formula	space group	system	functional	remark	result	experiment
AgGaP₂S₆	C2, No. 5	holes in the valence band	HSE06+SOC	-	maximum PF/τ at 300 K 13 ×10¹⁰ W/(m K² s); maximum PF/τ at 600 K 26 ×10¹⁰ W/(m K² s); maximum PF/τ at 900 K 32 ×10¹⁰ W/(m K² s)	-
actinium scandium indium oxide (Ac₂ScInO₆)	P2₁/c, No. 14	-	r²SCAN	-	distance between the nearest scandium and oxygen atoms 2.10 Å; distance between the nearest indium and oxygen atoms 2.17 Å; distance between the nearest actinium and oxygen atoms 2.50 Å	-
C₁₅H₁₂O₄	P2₁, No. 4	-	r2SCAN+rVV10	-	electron effective mass along [010] 4.7 mₑ	-
ordered Hg₀.₅Zn₀.₅S	P-4m2, No. 115	-	r²SCAN	-	ΔE_hull 34 meV per atom; cohesive energy Ec 2.54 eV/atom; volumetric mass density 6.07 g/cm3; heat of formation with spin-orbit effects included -0.586 eV/atom	-
Mg2Cd2HgTe5	Imm2	+0.8% biaxial strain in the (100) plane	GGA-PBEsol	doubtful	ε∞ (isotropic average) 8.128; direction-averaged n(0) 2.851	-
rhodium indium germanide (Rh₂InGe)	Pmmn, No. 59	-	r²SCAN	-	per-atom electron population of the occupied Rh(4d) states 8.4; centroid of the occupied Rh 4d PDOS (EF = 0) -2.44 eV; per-atom electron population of the occupied In(5s) states 1.2; centroid of the occupied In 5s PDOS (EF = 0) -5.51 eV; per-atom electron population of the occupied In(5p) states 1.8; centroid of the occupied In 5p PDOS (EF = 0) -3.00 eV	-
La₄Ti₉Si₄O₃₀	C2/m, No. 12	-	r2SCAN+U	-	C11 173 GPa; C12 109 GPa; C13 113 GPa; C22 302 GPa; C23 98.9 GPa; C33 299 GPa	-
silver cadmium sulfide (Ag₂CdS₂)	P2₁/c, No. 14	-	r²SCAN	without LO-TO splitting	highest Γ-point phonon frequency 318 cm^-1	-
NbS₂ (niobium disulfide)	R-3m, No. 166	-0.5% (0001) biaxial strain	HSE06+D3(BJ)	without LO-TO splitting	highest Γ-point phonon frequency 437 cm^-1	unstrained NbS2 (3-layer polytype, R3m): highest zone-centre phonon = 450 cm⁻¹ (Raman spectroscopy)
cesium potassium zirconium chloride (Cs₂KZrCl₆)	Fm-3m, No. 225	-	r2SCAN+rVV10	-	onset of opposite-spin states below the top of the valence band 4.17 eV; onset of opposite-spin states above the bottom of the conduction band 0.37 eV	-
Rb3NaMg2Pb2	Pm	-	r²SCAN	-	ΔHf -0.19 eV/atom	-
rubidium manganese selenide (RbMn₅Se₈)	C2/m, No. 12	-	r²SCAN	-	ΔHf -0.87 eV/atom	-
Sr(NH₃)₂Br₂	C2/m, No. 12	-	r2SCAN+rVV10	-	hole mass mh at 17 degrees from [101] 2.1 mₑ; hole effective mass along b 3.8 mₑ; hole mass mh at 25 degrees from [10−1] 5.4 mₑ	-
Ti₂Co₂In intermetallic	P4/mbm, No. 127	-	LDA	-	density of states within about 0.2 eV of the Fermi energy 0.830 states/eV per atom	-
Ba2Cu2S3	C2/m	-	HSE06+SOC	-	conductivity-to-relaxation-time ratio (undoped, most conductive direction, 900 K) 0.0012 ×10¹⁸ per Ω m s; electrical conductivity divided by relaxation time (undoped, second-best conducting axis, 900 K) 0.00097 ×10¹⁸ per Ω m s; relaxation-time-normalized conductivity at 900 K (undoped, third-highest principal value) 0.00074 ×10¹⁸ per Ω m s	-
Ga₄BP₄Sb(11-20)	R3m, No. 160	7.6 Å thick film	LDA	-	conduction band minimum below the vacuum level 4.52 eV	-
Ba2CaPt7B2	R-3m	(10-14) surface, ending in Ba over B	r²SCAN	-	surface energy 1.07 J/m2	-
potassium sodium indium antimonide (K₂NaInSb₂)	Cmce, No. 64	-	r2SCAN+rVV10	-	volumetric mass density 3.82 g/cm3; decomposition energy (negative if stable) -72 meV per atom; cohesive energy Ec 2.49 eV/atom	K2NaInSb2 (phase not stated): density = 3.784 g/cm³ (calculated from X-ray cell)
barium palladium fluoride (BaPdF₄)	I4/mcm, No. 140	-	r2SCAN+SOC	The undoped crystal's own electrons and holes change the coefficient by 10 μV/K or more up to 10¹⁸ per cm³ at 900 K, and the second set's often at heavier doping and lower temperature too. Those values hang on the gap, and on giving electrons and holes the same relaxation time. r2SCAN usually makes a gap too narrow. HSE06 gives these bands a gap of 3.75 eV; The holes are so heavy that they may hop rather than move in bands, which the calculation assumes	undoped conductivity σ along lattice vector a divided by scattering time τ at 900 K 0.00012 ×10¹⁸ per Ω m s; intrinsic c-axis conductivity normalised by the relaxation time τ at 900 K 0.00024 ×10¹⁸ per Ω m s	-
CaIrSn intermetallic	Pnma, No. 62	-	r²SCAN	-	PDOS(EF) of calcium 3d orbitals per eV per atom of Ca 0.29; PDOS(EF) of iridium 5d orbitals per eV per atom of Ir 0.55; PDOS(EF) of tin 5s orbitals per eV per atom of Sn 0.040; PDOS(EF) of tin 5p orbitals per eV per atom of Sn 0.53	-
rubidium copper gold chloride (RbCuAuCl₆)	P1, No. 1	-	r2SCAN+U+rVV10	-	μ0M 0.047 T	-
SrSeO4	P21/c	-	Boltzmann equation in the hybrid HSE06	-	relative coherence contribution to the lattice thermal conductivity at 300 K (HSE06) 26.84 %; κL,max/κL,min at 300 K (HSE06, BTE) 1.22; HSE06 Boltzmann-transport lattice thermal conductivity κl along the poorest-conducting direction at 300 K 1.19 W/m·K; HSE06 average phonon linewidth-to-frequency ratio at 300 K 3.8 %; average lattice thermal conductivity at 300 K from the Boltzmann transport equation (HSE06) 1.32 W/m·K	-
Ta₂Co intermetallic	I4/mcm, No. 140	-	r²SCAN	-	modulus of elasticity in shear 82 GPa; Young's modulus (Y) 221 GPa	-
strontium phosphide (SrP₃)	C2/m, No. 12	substitutional O impurity at the P site (O_P), Wyckoff 8j, x = 0.15, y = 0.25, z = 0.99	r2SCAN with HSE06 band edges	further charges may be stable	zero-phonon transition energy for electron capture by the q = +1 defect 0.73 eV	-